First-principles data

Measurements on GeO6Se2 (P21/c) find a density of 4.336 g/cm³ (α, monoclinic, single crystal, X-ray density from lattice parameters). According to DFT (r2SCAN), monoclinic GeO₆Se₂ (P2₁/c) has a lattice constant a of 5.068 Å, a lattice constant b of 6.878 Å, a lattice constant c of 8.831 Å, a density of 4.255 g/cm³, a mean distance to the nearest neighbour of 1.734 Å and a β of the conventional cell of 124.1 °. According to DFT (PBEsol), trigonal lithium hexafluorostannate (P321) (-1% biaxial strain in the (10-10) plane) (remark: doubtful: the cell isn't fully relaxed) has a volume of 11.4 Å³/atom. According to DFT (r2SCAN), orthorhombic HfTi₂Rh intermetallic (Immm) has a states at Fermi level with spin-orbit coupling of 0.76 per eV per atom and a cohesive energy with spin-orbit coupling of 5.63 eV/atom. According to DFT (PBEsol), orthorhombic Co₅CuTi₆ intermetallic (Cmmm) has a density of states within about 0.4 eV of the Fermi level of 1.124 states/eV per atom, a spin polarisation near the Fermi level of 10.43 % and a largest spin moment on one atom of 0.747 μB. According to r2SCAN+rVV10, monoclinic Rb₃Sr₂PaTe₆ (rubidium strontium protactinium telluride) (C2/m) has a volume of 39.9 Å³/atom. According to DFT (r2SCAN), YGeSb (Cmcm) has a field gradient Vzz (Y) of -2.22 ×10²¹ V/m², a field gradient's asymmetry (Y) of 0.27, a field gradient Vzz (Ge) of -9.44 ×10²¹ V/m², a field gradient's asymmetry (Ge) of 0.22, a quadrupole coupling size (Ge) of 44.7 MHz and a highest NQR line (Ge) of 7.42 MHz. At the DFT (r2SCAN) level, monoclinic Sc₃Fe₂Si₄ (scandium iron silicide) (C2/m) (remark: metallic, and in good metals electrons carry most of the heat) shows a bulk over shear modulus of 1.43, a longitudinal sound speed of 7.14 km/s, a transverse sound speed of 4.30 km/s, a mean sound speed of 4.75 km/s, a Debye temperature of 565 K and a minimum lattice thermal conductivity of 1.4 W/(m K). At the DFT (r2SCAN) level, the (101̄1) face of hexagonal Ti₃RhC₂ (titanium rhodium carbide) (P6₃/mmc) shows a surface energy of 2.30 J/m2. According to r2SCAN+rVV10, P3̄m1 MgO₂H₂ (0001) grown on Fd3̄m Ge (111) has a work of separation of 0.220 J/m², a shortest distance across of 2.47 Å and an interface dipole of -0.556 eV. According to DFT (r2SCAN), cubic ScCuZnAl intermetallic (F4̄3m) has a volume of 15.2 Å³/atom. According to DFT (r2SCAN), monoclinic AgMgF₄ (silver magnesium fluoride) (P2₁/c) has a bulk modulus of 85 GPa. According to DFT (r2SCAN), orthorhombic Sc₂NiPd₅ intermetallic (Pbam) has a plasma frequency of 4.05 eV, a rms Fermi velocity of 4.28 ×10⁵ m/s, a resistivity times mean free path of 15.3 ×10⁻¹⁶ Ω m², a lowest plasma frequency of 3.57 eV, a highest plasma frequency of 4.39 eV and a resistivity times mean free path along best axis of 12.8 ×10⁻¹⁶ Ω m². According to DFT (r2SCAN), tetragonal TaNb₂Pd intermetallic (P4mm) has a mean Bader basin volume (Ta) of 16.7 Å³, a mean Bader basin volume (Nb) of 16.3 Å³ and a mean Bader basin volume (Pd) of 19.7 Å³. According to DFT (r2SCAN), orthorhombic Co₂GeNY (Cmcm) has a plasma frequency of 1.84 eV, a rms Fermi velocity of 1.92 ×10⁵ m/s, a resistivity times mean free path of 30.8 ×10⁻¹⁶ Ω m², a lowest plasma frequency of 1.44 eV, a highest plasma frequency of 2.05 eV and a resistivity times mean free path along best axis of 26.0 ×10⁻¹⁶ Ω m². According to HSE06+SOC, n-type conduction in monoclinic Ag₂B₂S₃Se (C2) has a highest power factor over relaxation time (300 K) of 4.1 ×10¹⁰ W/(m K² s), a highest power factor over relaxation time (600 K) of 15 ×10¹⁰ W/(m K² s) and a highest power factor over relaxation time (900 K) of 30 ×10¹⁰ W/(m K² s). At the r2SCAN+rVV10 level, monoclinic C₁₃H₈Cl₂O (C2/c) shows an energy of formation of -0.09 eV/atom. According to DFT (r2SCAN), rock-salt lead telluride has a Frohlich mass (hole) of 0.13 m_e and a Frohlich mass (electron) of 0.16 m_e. According to DFT (PBEsol), monoclinic Ge₂HgMgTe₄ (P2/m) has a density of 6.985 g/cm³, a mean distance to the nearest neighbour of 2.934 Å, a lattice constant a of 7.270 Å, a lattice constant b of 4.194 Å, a lattice constant c of 7.329 Å and a β of the conventional cell of 110.5 °. At the the RPA on the volume (on r2SCAN's orbitals) level, tetragonal Li₂SrSnSe₄ (lithium strontium tin selenide) (I4̄2m) shows a volume by the RPA of 25.06 Å³ per atom. At the r2SCAN+rVV10 level, P2₁/m HfSe₃ (001) grown on Pna2₁ MgGeN₂ (010) shows a work of separation of 0.39 J/m², a shortest distance across of 2.90 Å and an interface dipole of -0.29 eV. At the hybrid DFT (HSE06) level, hexagonal SrPt₃Si₂ (strontium platinum silicide) (P6/mmm) shows a lowest optical phonon at the zone centre (negative if imaginary) of -65.05 cm⁻¹. Experiment gives SnSb2Te4 (R-3m) at ambient pressure a volume of 31.94 Å³/atom (diffraction). According to r2SCAN+rVV10, SnSb2Te4 (R-3m) (at 6 GPa) has a volume of 29.0 Å³/atom. At the r2SCAN+D3(BJ) level, C10H10F6ClN2P (C2/m) (remark: doubtful) shows a mean electron mass of 3.39 m_e. According to PBEsol+DMFT, orthorhombic AgCa₂CuLa₂O₈ (Amm2) has a largest lasting moment of a d shell in the paramagnet of 0.000 μB and a largest instantaneous moment of a d shell of 0.417 μB. According to r2SCAN+rVV10, monoclinic C₁₀H₄Cl₂N₄S₄ (P2₁/c) has an electron density of states mass of 1.5 m_e, an effective density of conduction states at 300 K of 4.8e+19 per cm³, a distance to the next conduction band of 0.09 eV, a hole mass of 3.8 m_e, a hole density of states mass of 6.9 m_e and an effective density of valence states at 300 K of 4.5e+20 per cm³. According to DFT (r2SCAN), monoclinic Na₂ZrS₃ (sodium zirconium sulfide) (C2/m) has a field gradient Vzz (Zr) of -0.57 ×10²¹ V/m², a field gradient's asymmetry (Zr) of 0.46, a quadrupole coupling size (Zr) of 2.44 MHz and a highest NQR line (Zr) of 0.704 MHz. At the Boltzmann equation in r2SCAN+rVV10, with Ge's mass set to 28.1 level, Cu2ZnGeTe4 (I-4) (temperature: 300, mass of: Ge, mass: 28.1) (remark: without scattering by electrons) shows a lattice thermal conductivity along b at 300 K by the Boltzmann equation in r2SCAN, with one element's mass changed of 10.08 W/(m K) and a lattice thermal conductivity along c at 300 K by the Boltzmann equation in r2SCAN, with one element's mass changed of 9.41 W/(m K). According to hybrid DFT (HSE06), LaPuN2I (P21/m) has a computed band gap of 1.97 eV. According to DFT (r2SCAN), tetragonal Co₂Ga₃ intermetallic (I4/mmm) has a density of 7.90 g/cm³, an energy above competing phases of 70 meV/atom, a cohesive energy of 3.72 eV/atom and a states at Fermi level of 0.41 per eV per atom. At the r2SCAN+rVV10 level, SnB2TiO6 (R-3) (-0.8% biaxial strain in the (11-20) plane) shows a volume of 10.9 Å³/atom. At the r2SCAN with HSE06 band edges level, Fe on Zn's site in Zn3InGaO6 (R3m) (site 3a at 0 0 0.12, in the growth that favours it most) (remark: further charges may be stable) shows a formation energy with Fermi level at valence band top (charge +2) of -2.67 eV and a formation energy with Fermi level at valence band top (charge +1) of -2.38 eV. According to r2SCAN+U+rVV10, monoclinic copper(II) tetrafluoroborate (C2/m) has an electrons per atom (filled shells, Cu 3d) of 9.1, a band centre from the valence band top (filled shells, Cu 3d) of -2.86 eV, an electrons per atom (filled shells, B 2p) of 0.8, a band centre from the valence band top (filled shells, B 2p) of -4.99 eV, an electrons per atom (filled shells, F 2p) of 5.5 and a band centre from the valence band top (filled shells, F 2p) of -2.83 eV.